Calculated properties

We ran HSEsol on NbCo3Al2 (P4/mmm, #123) (at 10 GPa) (remark: without LO-TO splitting) and found that its highest zone-center phonon is 435 cm⁻¹. We ran r2SCAN on SnNb3(PO4)6 (R3) and found that its electron density of states mass is 5.7 m_e, its effective density of conduction states at 300 K is 3.4e+20 per cm³, its distance to the next conduction band of its spin is 0.03 eV, its distance to the conduction bottom of the other spin is 0.12 eV, its hole mass is 11 m_e and its hole density of states mass is 8.6 m_e. We ran r2SCAN on CaGaSn (P63/mmc, #194) and found that its unscreened plasma energy of free electrons is 1.70 eV, its least unscreened plasma energy over polarisations is 1.59 eV, its lowest plasmon is 12.65 eV, its sunlight absorbed by an opaque piece is 47 %, its daylight through a 10 nm film is 14 % and its width of hyperbolic range is 0.00 eV. When BiFeSc2O6 (R3, #146) is calculated with r2SCAN+U, the distance to the next valence band of its spin is 0.11 eV. When orthorhombic AgCuS (100)/wurtz-stannite Cu2CdSiSe4 (010) is calculated with r2SCAN+rVV10, the work of separation is 0.468 J/m², the shortest distance across is 2.29 Å and the interface dipole is 0.414 eV. We ran r2SCAN+rVV10 on C6H16CdN2O11 (C2/c, #15) and found that its nearest neighbours (H–O) is 0.98 Å, its nearest neighbours (N–H) is 1.02 Å, its nearest neighbours (H–C) is 1.09 Å, its nearest neighbours (C–O) is 1.24 Å and its nearest neighbours (Cd–O) is 2.18 Å. When C9H4BrNS3 (C2/c, #15) is calculated with r2SCAN+rVV10, the energy above hull is 402 meV/atom, the cohesive energy is 5.03 eV/atom and the density is 1.97 g/cm³. When IrTl2SbO8 (Cmmm) is calculated with r2SCAN, the calculated band gap is 0.00 eV. We ran r2SCAN with HSE06 band edges on antisite La on the Ba sublattice (La_Ba) in Ba2LaTaO6 (P21/c, #14) (remark: further charges may be stable) and found that its unpaired electrons (charge +1) is 0.00 and its unpaired electrons (charge 0) is 1. When rhodium(IV) oxide (RhO2) (P-3m1, #164) is calculated with r2SCAN, the formation energy is -0.74 eV per atom. Experimentally, RhO2 (P42/mnm) has a formation enthalpy of -245 kJ/mol, or -0.846 eV per atom (extrapolated from measurements at 850 to 1,050 K, at 298 K, from a solid-state electrochemical cell's emf). We ran rVV10 on C10H8N2O2Se (P-1, #2) and found that its shear modulus (Hill average) is 4.33 GPa, its Young's modulus (Hill average) is 11.82 GPa, its Poisson's ratio (Hill average) is 0.366 and its hole mass (harmonic mean over directions) is 2.242 m_e. When Cs2Li2HfSe4 (C222, #21) is calculated with r2SCAN+rVV10 shifted to the HSE06 gap, the refractive index at 589 nm (along a) is 2.15, the refractive index at 589 nm (along b) is 2.14 and the refractive index at 589 nm (along c) is 2.15. When the (103) face of B2AsP (P-4m2, #115) is calculated with r2SCAN+rVV10 (remark: may be polar), the surface energy is 2.07 J/m². We ran r2SCAN on CrNbN (P4/nmm, #129) and found that its states at the Fermi level is 0.41 per eV per atom. We ran r2SCAN on ZrTiSi (P4/nmm) and found that its formation energy is -0.83 eV per atom. When RbAu(SeO4)2 (C2/m, #12) is calculated with r2SCAN with spin–orbit coupling, the valence spin splitting is 0.00 meV, the valence spin splitting coefficient α is 0.00 eV Å, the conduction spin splitting is 0.00 meV and the conduction spin splitting coefficient α is 0.00 eV Å. When PbAl2Sb2O7 (R32, #155) is calculated with r2SCAN, the energy above hull is 48 meV/atom, the cohesive energy is 5.05 eV/atom, the density is 5.24 g/cm³ and the formation energy with spin-orbit coupling is -2.104 eV/atom. We ran TASK on α-aluminum orthoarsenate (+1.5% biaxial strain in the (0001) plane, other dimensions held) and found that its calculated band gap is 6.54 eV. We ran r2SCAN on ZrTi2N (Cmmm, #65) and found that its plasma energy is 3.5 eV, its root mean square Fermi speed is 0.44 ×10⁶ m/s, its states of both spins at Fermi level is 0.37 per eV per atom, its electron phonon coupling lambda is 0.23, its transport electron phonon coupling is 0.28 and its phonon energy below which half of the transport coupling lies is 26 meV. When CaYCuSe3 (P21/m) is calculated with r2SCAN, the volume is 24.0 Å³ per atom. When the (11-20) face of CdTiTeO6 (P312, #149) (7.7 Å film) is calculated with GW (G0W0@PBEsol), the calculated band gap is 4.22 eV. We ran r2SCAN shifted to the HSE06 gap on ordered Cs0.75Li0.25F (C2/m, #12) and found that its onset of direct absorption at 1 per μm is 8.01 eV, its calculated onset above band gap is 0.23 eV, its onset of direct absorption at 10 per μm is 8.65 eV, its direct absorption at 589 nm is 0.00 per μm and its efficiency of an ideal solar cell 0.5 μm thick by direct absorption is 0.0 %. We ran r2SCAN on AgCNSe (Pnnm) and found that its calculated band gap is 2.32 eV. When a missing Ba atom (v_Ba) in NaBa3TaO6 (R-3c, #167) is calculated with r2SCAN with HSE06 band edges, the transition level above valence band (-1/-2) is 1.30 eV and the transition level below conduction band (-1/-2) is 3.62 eV. When USeCl (P-1) is calculated with r2SCAN+rVV10 shifted to the HSE06 gap, the calculated onset above band gap is 0.08 eV, the onset of direct absorption at 10 per μm is 1.89 eV, the direct absorption at 589 nm is 23 per μm and the efficiency of an ideal solar cell 0.5 μm thick by direct absorption is 26.6 %. When NaSrBr3 (R-3, #148) is calculated with r2SCAN, the bulk modulus is 19 GPa. We ran r2SCAN on GdNi4RhH7 (F-43m, #216) and found that its magnetisation is 0.70 T and its spin polarisation at Fermi level is 64 %. When BaPd2In2 (I4/mmm, #139) is calculated with r2SCAN, the states at the Fermi level is 0.40 per eV per atom. When P21/c Sr2B2O5(001) on F-43m GaP(110) is calculated with r2SCAN+rVV10 with HSE06 band edges, the valence offset (film less substrate) is -3.89 eV and the conduction offset (film less substrate) is 0.0700 eV. When K3Mn5Al2Ge2O18 (C2/m, #12) is calculated with r2SCAN+rVV10, the formation energy is -2.29 eV per atom. When Ag2CdSiSe3Te (Cm, #8) (+3% biaxial strain in the (100) plane, other dimensions held) is calculated with HSE06, the calculated smallest direct gap is 1.177 eV, the energy relative to the unstrained cell is 15.06 meV/atom and the mean in-plane stress, positive in tension is 2.759 GPa. When Sc2TiZn6 (P6/mmm, #191) is calculated with r2SCAN, the reflectance (450 nm) is 44 %, the reflectance (550 nm) is 50 %, the reflectance (633 nm) is 56 % and the reflectance (650 nm) is 56 %.